- LiMnAs (P6̄2m, No. 189): r2SCAN maximum local magnetic moment 4.27 Bohr magnetons, Fermi-level spin polarization magnitude 47 % [experiment: LiMnAs (P4/nmm): ordered moment = 3.72 μB (for Mn, at 1.6 K, by neutron diffraction, on a powder)]
- MnVS2 (R-3m): r2SCAN maximum local magnetic moment 4.28 Bohr magnetons, volume magnetization μ0M 0.00 T, E(lowest non-FM order) − E(FM) -109 meV per magnetic atom
- NiV₃S₆ (P1̄, No. 2): r2SCAN maximum local magnetic moment 1.49 Bohr magnetons, volume magnetization μ0M 0.21 T, Fermi-level spin polarization magnitude 100 %
- Fe4Pd3H3 (R3): r2SCAN maximum local magnetic moment 2.95 Bohr magnetons, volume magnetization μ0M 1.42 T, Fermi-level spin polarization magnitude 63 %, E(lowest non-FM order) − E(FM) 33 meV per magnetic atom
- LiBi₂OsO₆ (P2₁/c, No. 14): r2SCAN maximum local magnetic moment 1.29 Bohr magnetons, volume magnetization μ0M 0.00 T, E(lowest non-FM order) − E(FM) -61 meV per magnetic atom
- Mn₃Sb₂Te₂ (C2/m, No. 12): PBE maximum local magnetic moment 3.33 Bohr magnetons, volume magnetization μ0M 0.00 T, Fermi-level spin polarization magnitude 0.0 %, E(lowest non-FM order) − E(FM) -12 meV per magnetic atom
- La2Fe2Ga2C (C2/m): r2SCAN maximum local magnetic moment 2.15 Bohr magnetons, volume magnetization μ0M 0.00 T, Fermi-level spin polarization magnitude 0.0 %, E(lowest non-FM order) − E(FM) -230 meV per magnetic atom
- Pr₂FeIrO₆ (P2₁/c, No. 14): r2SCAN (remark: 4f moments left out) maximum local magnetic moment 3.78 Bohr magnetons, volume magnetization μ0M 0.00 T, E(lowest non-FM order) − E(FM) -20 meV per magnetic atom
- MnFe₂NbO₆ (P1, No. 1): r2SCAN maximum local magnetic moment 3.93 Bohr magnetons, volume magnetization μ0M 0.43 T, E(lowest non-FM order) − E(FM) -144.9 meV per magnetic atom
- Ba₂CuO₃ (Immm, No. 71): r2SCAN maximum local magnetic moment 0.64 Bohr magnetons, volume magnetization μ0M 0.00 T, E(lowest non-FM order) − E(FM) -96 meV per magnetic atom
- Li₂MnSiO₄ (lithium manganese orthosilicate) (I4̄2m, No. 121): r2SCAN+U maximum local magnetic moment 4.09 Bohr magnetons, volume magnetization μ0M 0.00 T, E(lowest non-FM order) − E(FM) -5 meV per magnetic atom
- OsMoCl₈ (P2, No. 3): r2SCAN+U maximum local magnetic moment 1.86 Bohr magnetons, volume magnetization μ0M 0.00 T, E(lowest non-FM order) − E(FM) -39.4 meV per magnetic atom
- HgCrSiF₆ (P4/m, No. 83): r2SCAN+U maximum local magnetic moment 2.98 Bohr magnetons, volume magnetization μ0M 0.00 T, E(lowest non-FM order) − E(FM) -66 meV per magnetic atom
- CsCoO2 (C2/c): r2SCAN+U+rVV10 maximum local magnetic moment 2.62 Bohr magnetons, volume magnetization μ0M 0.00 T, E(lowest non-FM order) − E(FM) -12 meV per magnetic atom [experiment: ordered moment = 3.09 μB (for Co, at 2 K, by neutron diffraction, on a powder)]
- Cs₂TlCuF₆ (Fm3̄m, No. 225): r2SCAN+rVV10 maximum local magnetic moment 1.09 Bohr magnetons, volume magnetization μ0M 0.00 T, E(lowest non-FM order) − E(FM) -73 meV per magnetic atom
- NaMgFeF₆ (Pm, No. 6): r2SCAN+U maximum local magnetic moment 4.07 Bohr magnetons, volume magnetization μ0M 0.00 T, E(lowest non-FM order) − E(FM) -41 meV per magnetic atom